{"formula": "Po (α, simple cubic, Pm-3m, 1 atom, 293 K)", "source": "experimental", "unit cell volume [Å³]": 37}
{"formula": "TiMnO3 (R3c, hexagonal axes, 30 atoms per cell)", "source": "experimental", "unit cell volume [Å³]": 321}
{"formula": "CaPd2As2 (I4/mmm, Z = 2)", "source": "experimental", "unit cell volume [Å³]": 187}
{"formula": "ZnO (wurtzite, P63mc, Z = 2, 298 K)", "source": "experimental", "unit cell volume [Å³]": 48}
{"formula": "ThMn2Ge2 (ThCr2Si2 type, I4/mmm, 10 atoms per cell)", "source": "experimental", "unit cell volume [Å³]": 182}
{"formula": "Cu3H2O2F4 (P21/c, Z = 2, diffraction)", "source": "experimental", "unit cell volume [Å³]": 222}
{"formula": "Sm4Si2S3O7 (I41/amd, Z = 8, diffraction)", "source": "experimental", "unit cell volume [Å³]": 1950}
{"formula": "CdV2O4 (spinel, Fd-3m, 56 atoms per cell)", "source": "experimental", "unit cell volume [Å³]": 657}
{"formula": "Ca2SiO5 (Pbca, Z = 8, diffraction)", "source": "experimental", "unit cell volume [Å³]": 914}
{"formula": "NH7CuC4O5 (P21/c, Z = 4, 223 K, diffraction)", "source": "experimental", "unit cell volume [Å³]": 694}
{"formula": "Pa (tetragonal, I4/mmm, 2 atoms per cell, 298 K)", "source": "experimental", "unit cell volume [Å³]": 50}
{"formula": "ICl (P21/c, Z = 8, diffraction)", "source": "experimental", "unit cell volume [Å³]": 572}
{"formula": "CoSb (B8_1, P63/mmc, 4 atoms per cell)", "source": "experimental", "unit cell volume [Å³]": 67}
{"formula": "Ce3Si11Pt23 (Fm-3m, 296 atoms per cell, diffraction)", "source": "experimental", "unit cell volume [Å³]": 4770}
{"formula": "Ba10(PO4)6Cl2 (apatite, P63/m, Z = 1)", "source": "experimental", "unit cell volume [Å³]": 700}
{"formula": "C16H24Br4N2Zn (P1, 47 atoms per cell, 293 K, diffraction)", "source": "experimental", "unit cell volume [Å³]": 548}